purple gold (AuAl<sub>2</sub>), -2% strain applied along the [110] axis
functional: DFT (r2SCAN)
volume: 17.9 Å³ per atom
observed: unstrained AuAl2 (Fm-3m): volume 18.00 Å³/atom (diffraction)